At the r2SCAN level, NpZn3P3 (space group P63/mmc) shows an absorption cross section per unit volume of a small sphere in water from 400 to 700 nm of 5.1 μm²/μm³ and an absorption cross section per unit volume of a small sphere in water from 700 to 1350 nm of 3.9 μm²/μm³.
According to r2SCAN+SOC, tetragonal Mg-La-Zn compound Mg2LaZn2 (space group I4/mmm) (ε_biax = -1% in the (110) plane) has a calculated E_g of 0.00 eV.
According to HSE06, Cs3NdSm2Te6 (space group C2/m) (remark: 4f levels left out) has a calculated minimum direct energy gap of 2.44 eV, a calculated SOC-corrected band gap of 1.58 eV and a calculated min. direct gap (incl. SOC) of 2.31 eV.
At the PBEsol+DMFT level, rhombohedral molybdenum vanadium sulfide (MoVS4) (space group R3m) shows a largest long-lived d-shell local moment in the paramagnetic state of 0.457 μ_B, a largest instantaneous d-shell magnetic moment of 1.809 μ_B and a ratio of the quasiparticle effective mass to the band mass of 1.439.
At the r2SCAN level, orthorhombic La-Ni-Pd compound La2NiPd (space group Amm2) shows an average La Bader charge of 1.26 e, an average Ni Bader charge of -1.14 e and an average Pd Bader charge of -1.39 e.
Experiment gives LiInSi2O6 (C2/c) a volume of 11.19 Å³/atom (diffraction). At the PBEsol level, LiInSi2O6 (space group C222) shows an average volume per atom of 14.4 A^3/atom.
According to r2SCAN+rVV10, NiAuBi3 (space group P21/m) has a partial DOS of Ni 3d states at E_F per eV and Ni atom of 0.43, a partial DOS of Au 5d states at E_F per eV and Au atom of 0.092, a partial DOS of Bi 6s states at E_F per eV and Bi atom of 0.028 and a partial DOS of Bi 6p states at E_F per eV and Bi atom of 0.43.
At the r2SCAN+rVV10 level, Mg3GeI8 (space group R-3m) shows an E_hull of 3 meV atom⁻¹, a cohesive energy of 2.75 eV atom⁻¹, a density of 4.62 g/cm³ and a spin-orbit-corrected formation energy per atom of -0.973 eV atom⁻¹.
At the MACE-MPA-0 (machine-learned potential) level, Hg2SeTe (space group P3m1) (remark: without LO-TO splitting) shows a maximum zone-center phonon frequency (no LO-TO splitting) of 152 1/cm.
At the r2SCAN level, Nb8Ir (space group I4/mmm) shows an optical reflectivity R at 450 nm of 58 %, an optical reflectivity R at 550 nm of 64 %, an optical reflectivity R at 633 nm of 67 % and an optical reflectivity R at 650 nm of 68 %.
According to r2SCAN, a random solid solution of Fe0.467Co0.533Ti2S4 (space group C2/m) (remark: One of its two starts of the spins gave no result, and may have been far lower, so its energies are only upper limits) has an average magnitude of the local Co spin moment (atomic spheres) of 1.87 μ_B, an average magnitude of the local Fe spin moment (atomic spheres) of 3.02 μ_B and an average magnitude of the local Ti spin moment (atomic spheres) of 0.35 μ_B.
At the HSE06+BSE level, alpha-V2O5 (space group Pmmn) (+2.25% shear strain between [010] and [100]) shows a lowest direct exciton binding energy of 1.207 eV and an energy of the lowest optically active exciton of 2.981 eV.
At the r2SCAN level, the 119Sn Mössbauer spectrum of BiGaSnO5 (space group C2/c) shows a Sn isomer shift relative to CaSnO3 or SnO2 of 0.07 mm/s, a Sn Mössbauer ΔE_Q of -0.89 mm/s, a principal EFG component V_zz at the Sn site of 10.5 ×10²¹ V/m² and a Sn quadrupolar asymmetry parameter η_Q of 0.34.
At the HSE06+SOC level, monoclinic As4 Hf2 Ni1 Pd3 Zr1 (space group Pm) shows an intrinsic conductivity normalised by the relaxation time τ at room temperature of 25 ×10¹⁸ per Ω m s, an intrinsic conductivity normalised by the relaxation time τ at 600 K of 26 ×10¹⁸ per Ω m s and an intrinsic conductivity normalised by the relaxation time τ at 900 K of 28 ×10¹⁸ per Ω m s.
At the r2SCAN+rVV10 level, CsCuIrBr6 (space group C2) shows a ΔH_f of -0.72 eV atom⁻¹.
At the r2SCAN+U level, monoclinic sodium yttrium manganese oxide (Na2YMnO4) (space group C2/c) shows an average volume per atom of 12.3 A^3/atom.
At the r2SCAN level, the (102) face of tetragonal potassium bismuth fluoride (KBiF4) (space group P4/mmm) shows a surface formation energy of 0.36 J/m².
At the r2SCAN level, triclinic Ni-Rh-Cu compound NiRh2Cu6 (space group P-1) shows an elastic stiffness constant C44 of 75.1 GPa, an elastic stiffness constant C55 of 74.1 GPa, an elastic stiffness constant C66 of 55.8 GPa, an elastic stiffness constant C14 of -7.7 GPa, an elastic stiffness constant C15 of 15.4 GPa and an elastic stiffness constant C16 of 27.9 GPa.
According to r2SCAN+rVV10, orthorhombic plumbous oxide (space group Pmn21) has an average Pb Bader charge of 1.23 e and an average O Bader charge of -1.23 e.
At the HSE06 with spin-orbit coupling where it matters, averaged at 300 K, over all directions level, tetragonal mercury cadmium zinc sulfide (Hg2CdZnS4) (space group I-42m) shows a HSE06 mean hole effective mass m_h* of 0.77 m0.
At the r2SCAN level, tetragonal Ac1 F1 S1 (space group P4/nmm) shows a 2p orbital population per F atom (occupied states) of 5.4 and an occupied F 2p band centre relative to the VBM of -5.05 eV.
According to HSE06, a Ni dopant on a Zn site (Ni_Zn) in zinc-blende ZnSe (space group F-43m) (25% Ni doping) has a cell spin magnetic moment of 1.999 μ_B.
According to r2SCAN, Pt2CuAu6 (space group C2/m) has an average Pt Bader charge of -0.08 e, an average Cu Bader charge of 0.45 e and an average Au Bader charge of -0.05 e.
At the r2SCAN level, Sc3BO6 (space group Cmc21) (remark: signs depend on the cell's orientation) shows a nonlinear optical coefficient d33 of -2.75 pm/V, a nonlinear optical coefficient d31 of 1.69 pm/V and a nonlinear optical coefficient d32 of 1.50 pm/V.